DFT results

RbMgN3O6 (R3, rhombohedral), lattice parameters set to CsMgN3O6 values by PBEsol → lowest zone-centre optic mode frequency (negative when imaginary) 62.64 cm^-1, mean electronic dielectric constant ε∞ 2.726, long-wavelength refractive index n∞ averaged over polarisation directions 1.651, ne − no -0.024
Ti4PdAg (Cmmm, orthorhombic) by HSE06 → lowest zone-centre optic mode frequency (negative when imaginary) -55.61 cm^-1
KTlI2 (R3m, rhombohedral), +4.5% [11-20] uniaxial strain, lateral dimensions fixed by WC → lowest zone-centre optic mode frequency (negative when imaginary) 41.15 cm^-1
K2SeCl4 (I4/mmm, tetragonal) by HSE06 → lowest zone-centre optic mode frequency (negative when imaginary) 54.92 cm^-1
ScHfN (P-6m2) by r2SCAN → lowest zone-centre optic mode frequency (negative when imaginary) 47.99 cm^-1
TiGaAl (P4/nmm, tetragonal) by PBEsol → lowest zone-centre optic mode frequency (negative when imaginary) 93.93 cm^-1, phonon contribution to the basal-plane electrical resistivity at room temperature 32.17 μΩ·cm, phonon-limited resistivity along the c axis at room temperature 26.46 μΩ·cm, electron-phonon coupling parameter 0.339, electron mean free path at room temperature 6.201 nm
AgGaSSe (R3m, rhombohedral) by r2SCAN+D3(BJ) → lowest zone-centre optic mode frequency (negative when imaginary) -28.58 cm^-1
rhombohedral lanthanum aluminum oxide (R-3c, rhombohedral) by r2SCAN → lowest zone-centre optic mode frequency (negative when imaginary) 33.50 cm^-1, orientation-averaged phonon thermal conductivity at room temperature 10.46 W m⁻¹ K⁻¹, 300 K lattice thermal conductivity (LTC) transverse to the c axis 9.750 W m⁻¹ K⁻¹, c-axis κ_lat at room temperature 11.89 W m⁻¹ K⁻¹, isotropic average of the lattice thermal conductivity tensor at room temperature in the absence of isotopic disorder 10.47 W m⁻¹ K⁻¹; vs experiment: thermal conductivity 0.32 W/(cm K), or 32 W/(m K) (single crystal, substrate at superconducting YBCO bolometer operating temperature), thermal conductivity 11.5 W/(m K) (295 K, dc heated bar), thermal conductivity 9 W/(m K) (295 K)
SrPt4O8 (R-3m) by PBEsol → lowest zone-centre optic mode frequency (negative when imaginary) -245.1 cm^-1
CaAg2 (Imma, orthorhombic) by r2SCAN → lowest zone-centre optic mode frequency (negative when imaginary) 58.49 cm^-1
metallic rhodium (R-3m, rhombohedral) by GFN1-xTB (tight binding) → lowest zone-centre optic mode frequency (negative when imaginary) 73.90 cm^-1
Hg2Zn4S3Se3 (P3m1), +1% uniaxial strain along [0001] by HSE06 → lowest zone-centre optic mode frequency (negative when imaginary) 23.83 cm^-1
LiAl2 (Fm-3m) by vdW-DF → lowest zone-centre optic mode frequency (negative when imaginary) 153.3 cm^-1
AlB2-type TiB2 (P6/mmm) by LDA → lowest zone-centre optic mode frequency (negative when imaginary) 535.6 cm^-1
Al3Ga2PAs4 (Imm2, orthorhombic) by PET-OMAD-S (machine-learned potential) → lowest zone-centre optic mode frequency (negative when imaginary) 62.16 cm^-1
ScTiMn4 (F-43m), -3% biaxial strain in the (111) plane by PBEsol → lowest zone-centre optic mode frequency (negative when imaginary) 172.8 cm^-1
CaAuInGa (Cmc21, orthorhombic) by PET-OMat-S (machine-learned potential) → lowest zone-centre optic mode frequency (negative when imaginary) 54.51 cm^-1
TiSnPtS6 (R3), +1.2% biaxial strain in the (0001) plane by HSE06+D3(BJ) → lowest zone-centre optic mode frequency (negative when imaginary) 26.01 cm^-1
V2HfWS8 (Pmm2), on the lattice of V2TiWS8 by rVV10 → lowest zone-centre optic mode frequency (negative when imaginary) 23.69 cm^-1
TiAg5 (P4/mmm) by HSE06 (remark: doubtful: a missing or small moment may come from starting with too little spin, or none) → lowest zone-centre optic mode frequency (negative when imaginary) 54.00 cm^-1
Hg2Cd4S3Se3 (P3m1, trigonal) by r2SCAN → lowest zone-centre optic mode frequency (negative when imaginary) 17.45 cm^-1
MnFe2Pt (I4/mmm) by MACE-MPA-0 (machine-learned potential) (remark: not the ground state; doubtful: it relaxed to a cell whose proportions differ from the given one's by over 8%) → lowest zone-centre optic mode frequency (negative when imaginary) 148.2 cm^-1
beryllium selenide (P4/nmm, tetragonal), +1% [100] uniaxial strain, lateral dimensions fixed by PET-OMAD-S+D3(BJ) (machine-learned potential) → lowest zone-centre optic mode frequency (negative when imaginary) 134.4 cm^-1
FeSi-type ruthenium monosilicide (P213, cubic), biaxially strained by -1% in the (111) plane by PBEsol → lowest zone-centre optic mode frequency (negative when imaginary) 164.9 cm^-1
La2PdIrIn4 (Amm2, orthorhombic) by HSE06 → lowest zone-centre optic mode frequency (negative when imaginary) 69.89 cm^-1
BaSc2ZnSe5 (I4/mcm) by PET-MAD-S 1.6 (machine-learned potential) → lowest zone-centre optic mode frequency (negative when imaginary) 33.38 cm^-1
Ag2CdGeTe4 (I-42m) by r2SCAN → lowest zone-centre optic mode frequency (negative when imaginary) 27.42 cm^-1, orientation-averaged phonon thermal conductivity at room temperature 1.171 W m⁻¹ K⁻¹, 300 K lattice thermal conductivity (LTC) transverse to the c axis 1.225 W m⁻¹ K⁻¹, c-axis κ_lat at room temperature 1.063 W m⁻¹ K⁻¹, isotropic average of the lattice thermal conductivity tensor at room temperature in the absence of isotopic disorder 1.181 W m⁻¹ K⁻¹
InGaPAs (Pm, monoclinic) by SevenNet-l3i5 (machine-learned potential) → lowest zone-centre optic mode frequency (negative when imaginary) 61.27 cm^-1
In4AsSb3 (Pmm2, orthorhombic) by PET-OMat-S (machine-learned potential) → lowest zone-centre optic mode frequency (negative when imaginary) 30.58 cm^-1
GeC2N2S2 (P-1, triclinic), lattice parameters set to SnC2N2S2 values by r2SCAN+rVV10 → lowest zone-centre optic mode frequency (negative when imaginary) 34.70 cm^-1
ZrZnCu4 (F-43m, cubic) by HSE06 → lowest zone-centre optic mode frequency (negative when imaginary) 97.82 cm^-1
K2GeSeTe (P21/m, monoclinic) by r2SCAN → lowest zone-centre optic mode frequency (negative when imaginary) 19.65 cm^-1, mean electronic dielectric constant ε∞ 5.642, long-wavelength refractive index n∞ averaged over polarisation directions 2.375